Simulation summary

Crystal & Symmetry & Case & Method & Result & experimental value \\
\hline
magnesium sesquicarbide & C2/m, No. 12 & - & r2SCAN with spin–orbit coupling & undoped Seebeck coefficient (best conducting, 900 K) -523 μV/K; undoped Seebeck coefficient (second, 900 K) -498 μV/K; undoped Seebeck coefficient (third, 900 K) -374 μV/K & - \\
K5AuAs2 & P63/mmc & electrons & HSE06 with spin–orbit coupling & Seebeck coefficient at 600 K (doping 1e+18 per cm³) -418 μV/K; Seebeck coefficient at 600 K (doping 1e+19 per cm³) -227 μV/K; Seebeck coefficient at 600 K (doping 1e+20 per cm³) -85 μV/K & - \\
ZrSnO4 & I41/amd & - & DD-PBE0 & calculated smallest direct gap 4.909 eV & - \\
BaMg$_{2}$CoH$_{8}$ & P$\bar{3}$m1, No. 164 & - & r²SCAN & states at the Fermi level 0.14 per eV per atom & - \\
ZnO & P42/mnm & - & r²SCAN & elastic constant (C11) 156 GPa; elastic constant (C12) 110 GPa; elastic constant (C13) 127 GPa; elastic constant (C33) 241 GPa; elastic constant (C44) 33.2 GPa; elastic constant (C66) 47.6 GPa & - \\
Ca$_{2}$Pd$_{7}$Si$_{4}$ & Pmn2$_{1}$, No. 31 & - & r²SCAN & states at the Fermi level per eV per atom of its element (Ca 3d) 0.27; states at the Fermi level per eV per atom of its element (Pd 4d) 0.19; states at the Fermi level per eV per atom of its element (Si 3p) 0.43 & - \\
BaNi(SeO$_{3}$)$_{2}$ & C2/c, No. 15 & - & r2SCAN+U & rms displacement along one axis at 0 K (Ba) 0.041 Å; rms displacement along one axis at 0 K (Ni) 0.050 Å; rms displacement along one axis at 0 K (Se) 0.041 Å; rms displacement along one axis at 0 K (O) 0.066 Å & - \\
RuCuSb6 & C2/m & - & r2SCAN+rVV10 & field gradient Vzz (Ru) 2.61 ×10²¹ V/m²; field gradient's asymmetry (Ru) 0.85; quadrupole coupling size (Ru) 29.1 MHz; highest NQR line (Ru) 7.87 MHz; field gradient Vzz (Cu) 0.77 ×10²¹ V/m²; field gradient's asymmetry (Cu) 0.95 & - \\
Ag$_{2}$GeS$_{3}$ & Cmc2$_{1}$, No. 36 & - & mTASK & calculated smallest direct gap 1.842 eV & smallest direct gap 2.13 eV (powder, UV-vis diffuse reflectance) \\
HfPoS & P3m1 & - & r2SCAN+rVV10 & states at Fermi level with spin-orbit coupling 0.33 per eV per atom & - \\
SrCaPt$_{2}$Ga$_{2}$ & P$\bar{3}$m1, No. 164 & on the lattice of SrYPt2Ga2 & PBEsol & density of states within about 0.2 eV of the Fermi level 0.598 states/eV per atom; Drude plasma energy (mean over directions) 5.290 eV; Drude plasma energy (in the basal plane) 6.155 eV; Drude plasma energy (along c) 2.865 eV; resistivity times mean free path, ρλ (mean over directions) 12.05 10⁻¹⁶ Ω m²; resistivity times mean free path, ρλ (in the basal plane) 9.290 10⁻¹⁶ Ω m² & - \\
FrRb$_{4}$Au$_{5}$ & P4/mmm, No. 123 & - & r²SCAN & distance to the next valence band 0.52 eV & - \\
Cu$_{2}$AuF$_{8}$ & P$\bar{1}$, No. 2 & - & r2SCAN+rVV10 & calculated band gap with spin-orbit coupling 0.00 eV & - \\
Ag$_{5}$HgCl$_{12}$ & P$\bar{1}$, No. 2 & - & r2SCAN+rVV10 shifted to the HSE06 gap & calculated onset above band gap 0.02 eV; onset of direct absorption at 10 per μm 1.64 eV; direct absorption at 589 nm 9.4 per μm; efficiency of an ideal solar cell 0.5 μm thick by direct absorption 31.9 % & - \\
thallium pentaphosphide & Pmc2$_{1}$, No. 26 & - & r²SCAN & elastic constant (C44) 12.7 GPa; elastic constant (C55) 16.1 GPa; elastic constant (C66) 3.6 GPa & - \\
GaAl3N4 & P-43m & N on Ga's site & r2SCAN with HSE06 band edges & zero phonon line (electron capture at charge +1) 2.42 eV; relaxation energy (electron capture at charge +1) 1.10 eV; mean phonon energy (electron capture at charge +1) 54 meV; lower bound on the Huang Rhys factor (electron capture at charge +1) 20.5; classical barrier to nonradiative capture (electron capture at charge +1) 0.39 eV; emission peak if radiative (electron capture at charge +1) 1.32 eV & - \\